| Element | First ionization potential (eV) |
|---|---|
| Tb | 5.86 |
| Dy | 5.94 |